Computed values

r²SCAN gives WMo3 (P2/m) a volume of 15.7 Å³/atom.
PBE gives Heusler Fe2VSi a magnetic moment of 0.00 μB/atom.
r2SCAN+D3(BJ) predicts that HgZnSe2 (P3m1) has a hole mass (harmonic mean over directions) of 0.123 m_e.
PBE+SOC gives CsCl-type AuY a density of states within about 0.2 eV of the Fermi level of 0.590 states/eV per atom and a mean Fermi velocity of 5.740 10⁵ m/s.
r2SCAN+D3 predicts that C2HN3Cl4 (P21/m) has a density of 1.74 g/cm³.
EAM (force field) gives bcc Na (relaxed from bcc) a volume of 39.5 Å³/atom. Experimentally, it has a volume of 37.98 Å³/atom (78 K, diffraction).
r²SCAN gives RhSiP (Pmn21) a theoretical band gap of 0.00 eV.
PET-OMat, quasi-harmonic to first order (on a structure that the potential relaxed and DFT didn't) gives NdOsRhB2 (Fdd2) a mean linear thermal expansion at 300 K by a learned potential of 5.2 10⁻⁶/K, a thermal expansion along a at 300 K by a learned potential of -32.7 10⁻⁶/K, a thermal expansion along b at 300 K by a learned potential of 20.8 10⁻⁶/K and a thermal expansion along c at 300 K by a learned potential of 27.4 10⁻⁶/K.
PBE gives LaCe (P4/nmm) a volume of 31.7 Å³/atom.
PBEsol gives Zr4CN3 (Pm-3m) a density of 7.223 g/cm³, a mean distance to the nearest neighbour of 2.292 Å, a lattice constant a of 4.584 Å, a mean distance from C to its 6 nearest neighbours of 2.292 Å and a mean distance from N to its 6 nearest neighbours of 2.292 Å.
PBEsol gives Ti4V2CN (P-3m1) (remark: doubtful: the cell is unstable against strain in DFT) an elastic constant C11 of 142.1 GPa, an elastic constant C12 of 309.7 GPa, an elastic constant C13 of 83.13 GPa, an elastic constant C33 of 300.1 GPa and an elastic constant C44 of -6.23 GPa.
r²SCAN predicts that famatinite Cu3SbS4 (I-42m) (pressure: 8 GPa) has a density of states within about 0.2 eV of the Fermi level of 0.076 states/eV per atom.
HSE06 predicts that HfSnS4 (P-3m1) has a theoretical least direct gap of 2.55 eV.
r²SCAN gives β-PdCu (+1% uniaxial deformation along [110]) (remark: without LO-TO splitting) a highest zone-center phonon of 217 cm-1.
PBEsol gives zinc-blende CdS (F-43m) ((001) plane strained biaxially by -3.6%, remaining dimensions unchanged) a hole mass (harmonic mean over directions) of 0.272 m_e, an energy relative to the unstrained cell of 28.22 meV/atom and a mean in-plane stress, positive in tension of -5.409 GPa. Measurements on unstrained CdS (phase not stated) find a hole mass of 0.8 m_e (weighted average).
the RPA on the volume (on PBEsol's orbitals) gives Cs6PtS2 (P-3m1) a volume by the RPA of 44.18 Å³ per atom.